Calculated properties

rh-In2O3, under biaxial strain of +2.4% in the (0001) plane; LAK; electron effective mass: 0.18 electron masses; vs measured: unstrained In2O3 (cubic, Ia-3): electron mass 0.3 m_e
Cs2PbPdCl6 (cesium lead palladium chloride) (space group Fm-3m); r²SCAN+rVV10; largest atomic moment: 1.09 μB; magnetisation: 0.00 T; lead of parallel spins over the best other order: -125 meV per magnetic atom
D022-TiGa3; MACE-MPA-0 (machine-learned potential); volume: 15.6 Å³ per atom; vs measured: volume 15.67 Å³/atom (diffraction)
Ti-W compound TiW2 (space group I4/mmm); PET-OMat-S (machine-learned potential); elastic constant C44: 49.13 GPa; Poisson's ratio (Hill average): 0.371; longitudinal speed of sound in a polycrystal: 4.457 km/s; transverse speed of sound in a polycrystal: 2.018 km/s; elastic Debye temperature: 267.9 K
FeAlO3 (iron aluminum oxide) (space group R3c); r2SCAN; density: 4.72 g/cm³; energy above competing phases: 39 meV/atom; cohesive energy: 5.82 eV/atom
TlGaTeS (space group R3m), 2D slab, N = 2 layers; PBEsol+D3(BJ)-ATM; cleavage energy: 0.50 J/m²
KBi(CO3)2 (space group R-3); r2SCAN; formation energy: -1.59 eV per atom
KMn3CuP3 (potassium manganese copper phosphide) (space group Pmm2); r2SCAN; formation energy: -0.53 eV per atom
Sc2CI2 (space group R-3m); r²SCAN+rVV10; density: 5.10 g/cm³; energy above competing phases: 24 meV/atom; cohesive energy: 4.91 eV/atom
SrCd2Br6 (strontium cadmium bromide) (space group P-31m), (0001) slab, against: CdTe; DD-RSH-CAM, with the vacuum from r²SCAN+rVV10; surface ionisation energy by DD-RSH-CAM: 8.98 eV; surface electron affinity by DD-RSH-CAM: 3.27 eV
LiFe2Cl6 (space group Fdd2); r²SCAN+rVV10; volume: 20.7 Å³ per atom
fluorite-type CoSi2 (space group Fm-3m), (111) slab, 6.2 Å slab; rVV10; density of states within about 0.2 eV of the Fermi level: 0.569 states/eV per atom
CuAl2-type Ta2Ni (space group I4/mcm), keeping the Ta2Si lattice; PBEsol; mean distance to the nearest neighbour: 2.593 Å; mean distance from the Ni site to its 10 nearest neighbours: 2.607 Å
LiAlSi2N4 (space group P1); PBE; magnetic moment: 0.00 μB per atom
PbBrI (space group R3m), 2D slab, 1 ML; HSE06@PBE; calculated smallest direct gap: 3.848 eV
zinc-blende GaAs (space group F-43m), +1.2% axial strain in the [110] direction; PBEsol; lowest optical phonon at the zone centre (negative if imaginary): 263.8 cm⁻¹; mean lattice thermal conductivity at 300 K: 35.54 W/(m K); mean lattice thermal conductivity at 300 K with a single isotope of each element: 36.26 W/(m K); vs measured: unstrained GaAs (F-43m): thermal conductivity 0.46 W/(cm K) (300 K)
SbSCl (space group Pna2_1); r²SCAN+D4 with independent particles and r²SCAN+D4's gap; electronic permittivity by independent particles: 7.45; spread of the onset of absorption between polarisations: 0.12 eV
huntite-type TbAl3(BO3)4; r2SCAN; lattice thermal conductivity in its best direction at 300 K by the Boltzmann equation in r2SCAN: 10.33 W/(m K); free path beyond which half of the heat is carried at 300 K by the Boltzmann equation in r2SCAN: 22.1 nm; mean lattice thermal conductivity with one isotope of each element at 300 K by the Boltzmann equation in r2SCAN: 10.20 W/(m K); share of the heat-carrying phonons' scattering that is by four-phonon collisions at 300 K by the Boltzmann equation in r2SCAN: 7 %
Cs2AgHgF6 (cesium silver mercury fluoride) (space group P4_2/mnm); r2SCAN; spin polarisation of a current along its best direction: 0.0 %; largest altermagnetic splitting: 0.00 eV; mean altermagnetic splitting: 0.000 eV; lead of the best altermagnetic order over the best other: -5.0 meV per magnetic atom
carobbiite (KF), (110) slab, 3.8 Å slab; HSE06@PBE; calculated band gap: 6.79 eV; vs measured: bulk KF (Fm-3m): band gap 10.9 eV
BaErO2F (space group Pnma); r2SCAN; density: 7.11 g/cm³
KAl(SO4)2 (space group P-3); r2SCAN; magnetic moment: 0.00 μB per atom
WO2 (tungsten oxide) (space group Pbcn); r2SCAN; magnetic moment: 0.00 μB per atom
AgAl5Se8 (silver aluminum selenide) (space group P-42m); r2SCAN; density: 4.14 g/cm³; energy above competing phases: 11 meV/atom; cohesive energy: 3.85 eV/atom
CaZnGeO4 (space group I-4); r2SCAN; electronic permittivity: 3.30; lowest optical vibration at Γ: 150 cm⁻¹; highest vibration at Γ, with the longitudinal shift: 808 cm⁻¹; mean frequency of the polar vibrations: 179 cm⁻¹
LiBeB4N5 (space group Pbcm); HSE06; calculated band gap: 5.09 eV
Ta3Ni4Si4 (tantalum nickel silicide) (space group Immm); PBE; bulk modulus: 210 GPa
Nb2Si2C3 (space group I4/mmm); PBEsol; lowest optical phonon at the zone centre (negative if imaginary): 38.12 cm⁻¹
Fe2CoB (iron cobalt boride) (space group Pna2_1); PBE; magnetic moment: 1.37 μB per atom
AlB2-type ZrB2 (space group P6/mmm), pressure: 5 GPa; PET-OMAD-S (machine-learned potential); elastic constant C44: 238.3 GPa; Poisson's ratio (Hill average): 0.152; longitudinal speed of sound in a polycrystal: 9.034 km/s; transverse speed of sound in a polycrystal: 5.788 km/s; elastic Debye temperature: 882.9 K; vs measured: ZrB2 (AlB2 type, P6/mmm) at ambient pressure: Poisson's ratio 0.144; ZrB2 (P6/mmm) at ambient pressure: C44 247.5 GPa (single crystal, 300 K), Debye temperature 585 K
Sr2LaN2 (strontium lanthanum nitride) (space group P-3m1); r2SCAN; formation energy: -1.01 eV per atom
Ti2Ni4P3 (titanium nickel phosphide) (space group Amm2); PBEsol; lowest plasma frequency of any direction: 2.30 eV; highest plasma frequency of any direction: 2.70 eV; root-mean-square Fermi velocity: 2.40 10⁵ m/s; resistivity times mean free path: 20.8 10⁻¹⁶ Ω m²; resistivity times mean free path, along the best axis: 19.3 10⁻¹⁶ Ω m²; resistivity times mean free path, along the worst axis: 21.7 10⁻¹⁶ Ω m²